When orthorhombic Sn3Y4Si (Amm2) is calculated with PET-OMAD, harmonic, on a structure that the potential relaxed and DFT didn't, the edge ratio ν_high/ν_low of the lowest-lying vibrational band gap predicted by an ML potential (1 for a gapless spectrum) is 1.22, the vibrational zero-point energy calculated with a machine learning force field is 26.2 meV atom⁻¹ and the harmonic lattice entropy at 298 K from ML force field phonons is 298.4 J/(mol K).
We ran PBEsol on trigonal AlIn2N3 (P3m1) and found that its lowest optical phonon frequency at Γ (imaginary shown as negative) is 69.84 1/cm, its αV/3 (300 K) is 3.690 ppm/K, its linear thermal expansion coefficient perpendicular to the c axis at 300 K is 4.233 ppm/K, its linear thermal expansivity along c at 300 K is 2.605 ppm/K, its mean Gruneisen parameter ⟨γ⟩ (300 K) is 0.749 and its constant-pressure heat capacity (Cp) at 300 K is 111.24 J/(mol K).
When rocksalt barium selenide (BaSe) (Fm-3m) (P = 1.5 GPa) is calculated with PBEsol, the mean Gruneisen parameter ⟨γ⟩ (300 K) is 1.354, the constant-pressure heat capacity (Cp) at 300 K is 49.52 J/(mol K) and the S(298.15 K) is 89.06 J/(mol K). Experimentally, BaSe (Fm-3m) at ambient pressure has a standard entropy of 89.6 J/(mol K) (298 K).
We ran PBEsol, harmonic, at constant volume on Si3O4NCl (Cm) and found that its PBEsol harmonic phonon heat capacity CV at 298 K is 140.4 J/(mol K).
We ran r2SCAN, quasi-harmonic to first order, at constant pressure on wurtzite BeO (P63mc) and found that its constant-pressure heat capacity Cp at 300 K computed with the r2SCAN functional is 25.6 J/(mol K). In experiments on it, the heat capacity is 25.6 J/(mol K) (298.15 K, evaluated compilation).
We ran PBEsol on tetragonal barium molybdate (BaMoO4) (P = 6 GPa) and found that its lowest optical phonon frequency at Γ (imaginary shown as negative) is 68.40 1/cm, its αV/3 (300 K) is 7.622 ppm/K, its mean Gruneisen parameter ⟨γ⟩ (300 K) is 0.950, its constant-pressure heat capacity (Cp) at 300 K is 115.62 J/(mol K) and its S(298.15 K) is 141.24 J/(mol K). Experiment gives BaMoO4 (I41/a) at ambient pressure a linear thermal expansion coefficient of 8.53 10⁻⁶/K (powder, 298 to 1273 K, high-temperature X-ray diffraction), a heat capacity of 114.7 J/(mol K) (298 K) and a standard entropy of 33 cal/(mol K) (298 K).
We ran PBEsol, quasi-harmonic to first order, at constant pressure on PmErIn2Te4 (R-3m) and found that its molar heat capacity Cp at 300 K using the PBEsol functional is 202.4 J/(mol K).
We ran PBE on antifluorite Li2Se (Fm-3m) and found that its αV/3 (300 K) is 24.80 ppm/K, its mean Gruneisen parameter ⟨γ⟩ (300 K) is 1.248, its constant-pressure heat capacity (Cp) at 300 K is 67.65 J/(mol K) and its S(298.15 K) is 77.04 J/(mol K). In the lab, Li2Se (Fm-3m) shows a heat capacity of 71.47 J/(mol K) (298.15 K) and a standard entropy of 71.2 J/(mol K) (298 K).